Q: What does r²SCAN give for HfFePb$_2$O$_6$ [Fm$\bar{3}$m]?
A: The volume is 12.7 A^3/atom.

Q: What does HISS give for Pb3Sn3Se2Te4 [C2/m]?
A: The volume is 31.7 A^3/atom.

Q: What does r²SCAN give for CaZr$_4$Zn$_5$ [P4/mmm]?
A: The volume is 19.3 A^3/atom.

Task: estimate the r²SCAN result for TiIr$_2$ [Cmmm].
Answer: volume 14.5 A^3/atom

Q: What does SevenNet-0 (machine-learned potential) give for NiSn [P6/mmm]?
A: The volume is 17.6 A^3/atom.
Experimentally, NiSn (P63/mmc) has a volume of 18.18 Å³/atom (diffraction).

Q: What does r2SCAN+rVV10 give for BaZrBr6 [C2/m]?
A: The volume is 34.3 A^3/atom.

Task: estimate the r2SCAN+U+rVV10 result for Ba$_4$CaCu$_2$O$_6$(CO$_3$) [Pmm2].
Answer: volume 16.0 A^3/atom

Task: estimate the r2SCAN+U result for NaTiVCl$_6$ [C2/c].
Answer: volume 23.7 A^3/atom

Task: estimate the MACE-MPA-0 (machine-learned potential) result for BaPt$_3$Cu$_2$ [P6/mmm].
Answer: volume 18.6 A^3/atom

Q: What does PBEsol give for PtCuAsS$_2$ [Cmc2$_1$]?
A: The volume is 17.1 A^3/atom.
Experiment gives PtCuAsS2 (Cmc21) a volume of 17.45 Å³/atom (diffraction).

Task: estimate the PBEsol result for Y$_2$PtAu [P4/mmm] (remark: doubtful: two programs disagree under PBEsol).
Answer: volume 21.5 A^3/atom

Task: estimate the r2SCAN+U result for V$_3$O$_4$F$_2$ [Pmn2$_1$].
Answer: volume 10.5 A^3/atom

Q: What does r2SCAN+rVV10 give for CsRb$_2$InAs$_2$ [Ibam]?
A: The volume is 37.8 A^3/atom.

Task: estimate the r2SCAN+D3(BJ) result for C$_2$N$_2$Te$_3$ [Pnma].
Answer: volume 25.6 A^3/atom

Q: What does PBEsol give for Pb$_2$SnSiAs$_4$ [I$\bar{4}$2m]?
A: The volume is 29.6 A^3/atom.

Task: estimate the BEEF-vdW result for Cu$_5$PO$_4$Te [P4/nmm].
Answer: volume 14.0 A^3/atom

Q: What does PET-OMat-S (machine-learned potential) give for V$_2$CuC [R$\bar{3}$m]?
A: The volume is 11.6 A^3/atom.

Q: What does r2SCAN+rVV10 give for SrMgSn$_2$Cl$_8$ [P2/m]?
A: The volume is 28.1 A^3/atom.

Q: What does SCAN+rVV10 give for Si5C [P3m1] (at 4 GPa)?
A: The volume is 16.0 A^3/atom.

Q: What does LDA give for Zr3IrGa5 [P-62m]?
A: The volume is 16.6 A^3/atom.

Task: estimate the SevenNet-0 (machine-learned potential) result for Au8Ag3In2 [Cmmm].
Answer: volume 21.0 A^3/atom

Q: What does PBEsol give for IrPt$_3$Rh$_4$ [R$\bar{3}$m] (at a pressure of 4.5 GPa)?
A: The volume is 13.9 A^3/atom.

Q: What does revPBE+D3 give for Ni3Sn-type lanthanum trialuminide?
A: The volume is 21.1 A^3/atom.

Q: What does PET-MAD-S 1.6+D3(BJ) (machine-learned potential) give for Fr$_4$K$_2$ICl$_5$ [P$\bar{3}$m1] (remark: doubtful: it relaxed to a cell whose proportions differ from the given one's by over 8%)?
A: The volume is 41.0 A^3/atom.

Q: What does r2SCAN+rVV10 give for SrAg$_3$GaSe$_4$ [Fdd2]?
A: The volume is 23.3 A^3/atom.

Task: estimate the HSE06 result for Mg$_2$HgSe$_3$ [Cc].
Answer: volume 27.3 A^3/atom

Task: estimate the MACE-MPA-0 (machine-learned potential) result for Ca$_6$S$_5$Se [C2/m] (under uniaxial strain of -3% in the [100] direction).
Answer: volume 23.6 A^3/atom

Q: What does r²SCAN give for Pr$_4$Ru$_3$Rh$_{12}$Hg$_9$B$_8$ [P6mm]?
A: The volume is 16.7 A^3/atom.

Q: What does PBEsol give for LiNbO3-type zinc metatitanate (under uniaxial strain of +1.6% in the [1$\bar{1}$00] direction)?
A: The volume is 10.2 A^3/atom.

Q: What does PET-OMAD-S (machine-learned potential) give for Hg$_5$SSe$_4$ [R3m]?
A: The volume is 28.1 A^3/atom.

Task: estimate the r2SCAN+rVV10 result for Rb2Ag2MgBr6 [C2/m].
Answer: volume 31.1 A^3/atom

Q: What does BEEF-vdW give for Ga2AlIn5N8 [P1]?
A: The volume is 14.3 A^3/atom.